- CuAgZn2 [P4/mmm, no. 123], (100) surface, terminated by 2 Zn, with CuAg beneath: r²SCAN work function 3.87 eV
- titanite-type CaGe2O5 [C2/c, no. 15]: r²SCAN percent change of axes for 1 percent of volume (a) 0.54, percent change of axes for 1 percent of volume (b) 0.22, percent change of axes for 1 percent of volume (c) 0.39
- PtNiAgAl3 [P3m1]: PBEsol shear modulus (Hill average) 45.61 GPa, Young's modulus (Hill average) 123.6 GPa, elastic constant C11 176.9 GPa, elastic constant C12 121.2 GPa, elastic constant C13 106.5 GPa, elastic constant C33 266.7 GPa
- Sr2PdGa3 [P-6m2, no. 187]: PET-MAD-S 1.6 (machine-learned potential) (remark: without LO-TO splitting) highest zone-center phonon frequency 219 cm⁻¹
- ScAl4N5 [Immm, no. 71]: HSE06 calculated band gap 3.05 eV [measured: Al0.8Sc0.2N (alloy, P63mc): band gap 5.0 eV (film, absorption edge from spectroscopic ellipsometry)]
- InAlSb2 [P-4m2, no. 115]: r²SCAN band edge's slope at 300 K (conduction edge at a fixed lattice) -0.17 meV/K, band edge's zero point shift (conduction edge at a fixed lattice) -15 meV, band edge's shift at 300 K (conduction edge at a fixed lattice) -55 meV
- B2 PrZn: r²SCAN states at the Fermi level per eV per atom of its element (Pr 5d) 1.68, states at the Fermi level per eV per atom of its element (Zn 3d) 0.019
- Ag3Hg2In3Te8 [P-4, no. 81], T = 300 K: r2SCAN+rVV10 lattice thermal conductivity 0.68 W/(m K), isotopically pure lattice thermal conductivity 0.68 W/(m K), lattice thermal conductivity in 100 nm grains 0.50 W/(m K), lattice thermal diffusivity 0.56 mm²/s, isochoric heat capacity 1.20 MJ/(m³ K), heat capacity weighted anharmonic linewidth percent of frequency 5.5
- SnH3Cl [Cmc21, no. 36]: AFQMC cohesive energy 2.508 eV/atom
- Ca2RuN2 [C2/m]: r²SCAN formation energy -0.73 eV per atom
- Ba2Al2S5 [C2/c, no. 15], (110) surface, BaAl-terminated, with 2 S beneath: r2SCAN+rVV10 surface energy 0.76 J/m²
- BaOsRuO6 [P312, no. 149]: PBEsol (remark: doubtful) net magnetic moment 0.00 μB per atom